First-principles data

pyrite CoS₂, double counting: fixed, kelvin: 600 by PBEsol+DMFT at 600 K with a fixed double counting, paramagnetic -> paramagnetic DMFT band gap 0.0 eV, DMFT mass enhancement 1/Z 2.7, DMFT electronic specific heat coefficient per formula unit 17.3 mJ/(mol K²), largest persistent on-site moment along one axis in the paramagnetic DMFT solution 0.8 μ_B, maximum DMFT instantaneous local moment √⟨m_z²⟩ 1.53 μ_B; vs expt.: CoS2 (Pa-3): band gap 0 eV (a metal, no gap); CoS2 (pyrite, Pa-3): Sommerfeld coefficient 21 mJ/(mol K²) (single crystal)
1T-CoTe₂, double counting: fixed, kelvin: 600 by PBEsol+DMFT at 600 K with a fixed double counting, paramagnetic -> paramagnetic DMFT band gap 0.0 eV, DMFT mass enhancement 1/Z 1.2, DMFT electronic specific heat coefficient per formula unit 3.8 mJ/(mol K²), largest persistent on-site moment along one axis in the paramagnetic DMFT solution 0.1 μ_B, maximum DMFT instantaneous local moment √⟨m_z²⟩ 1.32 μ_B; vs expt.: CoTe2 (Pnnm): band gap 0 eV (a metal, no gap), Sommerfeld coefficient 12.45 mJ/(mol K²) (below 7 K, from the heat capacity, on a single crystal)
ThCr2Si2-type SrCo₂P₂, double counting: fixed, kelvin: 600 by PBEsol+DMFT at 600 K with a fixed double counting, paramagnetic -> paramagnetic DMFT band gap 0.0 eV, DMFT mass enhancement 1/Z 1.4, DMFT electronic specific heat coefficient per formula unit 21.5 mJ/(mol K²), largest persistent on-site moment along one axis in the paramagnetic DMFT solution 0.3 μ_B, maximum DMFT instantaneous local moment √⟨m_z²⟩ 1.40 μ_B; vs expt.: SrCo2P2 (I4/mmm): Sommerfeld coefficient 39.6 mJ/(mol K²)